First-principles data

SrMg3Cu (P21/m), (110) surface, 8.1 Å film by r2SCAN => work function 3.0 eV
melilite-type Ba2ZnGe2OS6(201) surface, S termination above S, S and Ge, from the bulk band edges by HSE06 => surface electron affinity 3.6 eV
monoclinic sodium lithium lead oxide (Na2Li2PbO4) (C2/m, no. 12) by r2SCAN => energy of formation -1.6 eV per atom
WSeS (P-6m2), holes by HSE06 + SOC => Seebeck coefficient at 900 K (doping 1e+18 per cm³) 495 μV/K, Seebeck coefficient at 900 K (doping 1e+19 per cm³) 398 μV/K, Seebeck coefficient at 900 K (doping 1e+20 per cm³) 210 μV/K, Seebeck coefficient at 900 K (doping 1e+21 per cm³) 75 μV/K
trigonal intermetallic Ir7Rh2 (P-31m, no. 162) by MS0 => volume 14 Å³ per atom
trigonal La1 Mn1 O6 Sb1 (P312, no. 149), at a temperature of 300 K by r2SCAN+U => cubic forces at classical thermal displacements percent of harmonic 14, four phonon percent of heat carrying phonons scattering 5, tunnelling percent of conductivity 2
cubic NaBr (110)/cubic CdTe (110) stack, lattice match 2 by r2SCAN+rVV10 with HSE06 band edges => valence offset (film less substrate) -1.98 eV, conduction offset (film less substrate) 2.07 eV
trirutile magnesium antimonate by AMSET without the carriers' screening of phonons (r2SCAN's bands fitted to HSE06's, with spin-orbit coupling) => mobility of electrons at 900 K by AMSET 17 cm²/(V s), peak power factor with electrons at 900 K by AMSET 2.6 μW/(cm K²), Seebeck coefficient with 10¹⁹ electrons per cm³ at 900 K by AMSET -268 μV/K, peak figure of merit with electrons at 900 K for an assumed lattice 0.19, mobility of electrons at 900 K by AMSET along the second-best axis 16 cm²/(V s), rate at which polar phonons scatter electrons in the pure crystal at 900 K 292.8 per ps
monoclinic ordered In1.5Al0.5NAs (Cm, no. 8) by PET-OMat-S (machine-learned potential) => energy of formation -0.1 eV per atom
orthorhombic cobalt ruthenium oxide (Co3RuO8) (Immm, no. 71) by r2SCAN => density 6.25 g/cm³, energy above competing phases -5 meV/atom, cohesive energy 4.76 eV/atom, states at Fermi level 0.25 per eV per atom
SrSiF6 (R-3) by r2SCAN shifted to the HSE06 gap => onset of direct absorption at 1 per μm 10.48 eV, calculated onset above band gap 0.58 eV, onset of direct absorption at 10 per μm 11.00 eV, direct absorption at 589 nm 0.00 per μm, efficiency of an ideal solar cell 0.5 μm thick by direct absorption 0.0 %
gray arsenic (R-3m, no. 166), [11-20] axis strained uniaxially by -3% by r2SCAN+rVV10 => volume 22 Å³ per atom [measured: unstrained As (R-3m): volume = 21.30 Å³/atom (4 K, diffraction)]
tetragonal intermetallic Ti3Zn2Sn (P4/mmm, no. 123) by HSEsol => calculated band gap 0.0 eV
orthorhombic ordered InSb0.5As0.5 (Pna21, no. 33) by r2SCAN+rVV10 => density 5.54 g/cm³, cohesive energy 3.01 eV/atom
monoclinic cesium bismuth protactinium sulfide (Cs2Bi2PaS6) (C2/m, no. 12) by r2SCAN+rVV10 => volume 32 Å³ per atom
Zr8Rh (I4/mmm) by r2SCAN => absorption of a small sphere in water (400 to 700 nm) 17 μm²/μm³, absorption of a small sphere in water (700 to 1350 nm) 4.0 μm²/μm³
trigonal barium hafnium titanium oxide (Ba3Hf2TiO9) (P-3m1, no. 164), electrons by HSE06 + SOC => Seebeck coefficient at 600 K (doping 1e+18 per cm³) -695 μV/K, Seebeck coefficient at 600 K (doping 1e+19 per cm³) -497 μV/K, Seebeck coefficient at 600 K (doping 1e+20 per cm³) -304 μV/K, Seebeck coefficient at 600 K (doping 1e+21 per cm³) -137 μV/K
cubic PbS (100) covered by cubic ZrIr3 (100) by r2SCAN+rVV10 => shortest distance across 2.27 Å, interface dipole 0.46 eV
tetragonal intermetallic Nb2Ni2Ir (P4/mbm, no. 127) by r2SCAN => field gradient Vzz (Nb) 1.70 ×10²¹ V/m², field gradient's asymmetry (Nb) 0.93, quadrupole coupling size (Nb) 13.1 MHz, highest NQR line (Nb) 2.03 MHz, field gradient Vzz (Ni) 6.78 ×10²¹ V/m², field gradient's asymmetry (Ni) 0.39
alpha-pentatantalum trisilicide (I4/mcm, no. 140) by HSE06 => density of states within about 0.4 eV of the Fermi level 0.305 states/eV per atom
triclinic rubidium indium sulfide (Rb4In2S5) (P-1, no. 2), nitrogen on the sulfur site (site 3 of 5), with 10% nitrogen by LDA => calculated gap between filled and empty levels 0.169 eV
tetragonal Cd2 Ge1 S4 (I-4, no. 82) by r2SCAN => volume 24 Å³ per atom
R-3 Ba2BiSbO6(10-14) on P-4m2 CdZnTe2(112) [zincblende (110)] by r2SCAN+rVV10 with HSE06 band edges => valence offset (film less substrate) -1.32 eV
interface of InxAl1−xAs (x = 0.125) with AlAs, strained to AlAs (001) by HSE06 + SOC => electron barrier from the first layer into the second -0.036 eV, hole barrier from the first layer into the second 0.139 eV, calculated first layer's gap 1.890 eV, calculated second layer's gap 1.992 eV
monoclinic barium lanthanum ruthenium oxide (Ba2LaRu3O12) (C2/m, no. 12) by HSE06 => calculated band gap 0.0 eV
luzonite (Cu3AsS4) by r2SCAN+rVV10 => net moment 0.0 μB per atom
trigonal ordered K0.5Na0.5CuSe (P-3m1, no. 164) by r2SCAN => mean electron mass 0.13 electron masses
cubic radium oxide (Fm-3m, no. 225), cesium on the radium site, 1 out of 16 by MS-B86bl (remark: doubtful: it includes the strain energy of another functional's geometry) => substitution energy 3.2 eV
HfNi2Si2 (I4/mmm) by r2SCAN => density of states within about 0.2 eV of the Fermi level 0.487 states/eV per atom, shear modulus (Hill average) 85.85 GPa, Young's modulus (Hill average) 224.0 GPa, elastic constant C11 275.3 GPa, elastic constant C12 126.6 GPa, elastic constant C13 156.6 GPa
tetragonal ruthenium monosulfide (P4/nmm, no. 129), sheet, 4-layer slab by r2SCAN+rVV10+SOC => density of states within about 0.2 eV of the Fermi level 0.288 states/eV per atom
zinc silicate-II, antisite silicon on the zinc sublattice, in the growth limit that most favours this defect by r2SCAN with HSE06 band edges (remark: further charges may be stable) => formation energy with Fermi level in mid gap 0.23 eV
tetragonal Ag2 La2 O2 Se1 Te1 (P4mm, no. 99) by r2SCAN => shear modulus 34.4 GPa, Young's modulus 88.9 GPa, Poisson ratio 0.29, density 7.16 g/cm³, hydrostatic bulk modulus 68.6 GPa, universal anisotropy index 0.33